Q: What does r²SCAN shifted to the HSE06 gap give for TbMoO4Br (space group P-1, no. 2)?
A: The refractive index n (λ → ∞) is 2.02, the electronic part of the relative permittivity (εel) is 4.09, the index of refraction at 589 nm is 2.08, the long-wavelength birefringence is 0.144, the birefringence (λ = 589 nm) is 0.159 and the Abbe's number is 24.

Experimentally, CaNb2O6 (Pbcn) has a refractive index of 2.07 (along a, alpha index).
Q: What does r²SCAN shifted to the HSE06 gap give for CaNb2O6 (space group Pbam)?
A: The refractive index n (λ → ∞) is 2.13, the electronic part of the relative permittivity (εel) is 4.52, the index of refraction at 589 nm is 2.19, the long-wavelength birefringence is 0.120, the birefringence (λ = 589 nm) is 0.140 and the Abbe's number is 26.